With r2SCAN meta-GGA, we obtain for Tm2OS2 in P21/c (remark: 4f levels left out) a distance to the convex hull of 19 meV/atom and a mass density of 7.57 g/cm3.
With r2SCAN+U, we obtain for SrCaFe(PO4)2 in P-1, triclinic a distance to the convex hull of 15 meV/atom and a mass density of 3.76 g/cm3.
Experimentally, MnCO3 (R-3c) has a density of 3.6 g/cm³ (rhodochrosite). With r2SCAN+U, we obtain for rhodochrosite (MnCO3) a distance to the convex hull of 0.0 meV/atom and a mass density of 3.69 g/cm3.
With r2SCAN meta-GGA, we obtain for RaSr5O6 in C2/m, monoclinic a distance to the convex hull of 33 meV/atom, a cohesion energy of 5.16 eV/atom, a mass density of 5.78 g/cm3 and a formation energy per atom including spin-orbit coupling of -2.869 eV/atom.
Calculations on Y2TeO6 in P212121, orthorhombic with r2SCAN meta-GGA yield a distance to the convex hull of 0.0 meV/atom, a cohesion energy of 5.85 eV/atom, a mass density of 5.61 g/cm3 and a formation energy per atom including spin-orbit coupling of -2.781 eV/atom.
With r2SCAN+rVV10, we obtain for Fr2KScI6 in Fm-3m, cubic a distance to the convex hull of 32 meV/atom, a mass density of 4.63 g/cm3 and a formation energy per atom including spin-orbit coupling of -1.599 eV/atom.
With r2SCAN meta-GGA, we obtain for Ce6B2C3Br3 in P2/m, monoclinic (remark: One compound that might be among its lowest competing phases, Ce3C2Br3 (from the Materials Project, space group C222_1, with 64 atoms in its primitive cell), went uncalculated, so the energy above the hull may be too low) a distance to the convex hull of 0.0 meV/atom.
With r2SCAN+U, we obtain for Mg2FeWO6 in P21/c, monoclinic a distance to the convex hull of 67 meV/atom and a mass density of 6.05 g/cm3.
Calculations on Cs2HgCl4 in Pnma, orthorhombic with r2SCAN+rVV10 yield a distance to the convex hull of 17 meV/atom, a cohesion energy of 2.81 eV/atom, a mass density of 4.19 g/cm3 and a formation energy per atom including spin-orbit coupling of -1.729 eV/atom.
With r2SCAN meta-GGA, we obtain for Ca6PN2Br3 in C2/m, monoclinic a distance to the convex hull of 31 meV/atom, a cohesion energy of 4.12 eV/atom and a mass density of 3.31 g/cm3.
Calculations on LiCeCuS3 in P21/m with r2SCAN meta-GGA yield a distance to the convex hull of 33 meV/atom, a cohesion energy of 4.52 eV/atom and a mass density of 4.44 g/cm3.
With r2SCAN+rVV10, we obtain for C6H8CdN10S2 in P21/c, monoclinic a distance to the convex hull of 287 meV/atom, a cohesion energy of 4.40 eV/atom and a mass density of 2.14 g/cm3.
With r2SCAN+rVV10, we obtain for CsHg2PuBr8 in P-1 a distance to the convex hull of 61 meV/atom, a cohesion energy of 2.71 eV/atom, a mass density of 5.49 g/cm3 and a formation energy per atom including spin-orbit coupling of -1.211 eV/atom.
Calculations on Ag3Cu2PuO6 in C2/m, monoclinic with r2SCAN+U yield a distance to the convex hull of 88 meV/atom and a mass density of 7.97 g/cm3.
With r2SCAN meta-GGA, we obtain for PbCd(BO3)2 in R-3, rhombohedral a distance to the convex hull of 0.0 meV/atom, a cohesion energy of 5.23 eV/atom, a mass density of 6.42 g/cm3 and a formation energy per atom including spin-orbit coupling of -1.868 eV/atom.
With r2SCAN+rVV10, we obtain for K2TlAsBr6 in R3, rhombohedral a distance to the convex hull of 46 meV/atom, a cohesion energy of 2.75 eV/atom, a mass density of 3.98 g/cm3 and a formation energy per atom including spin-orbit coupling of -1.121 eV/atom.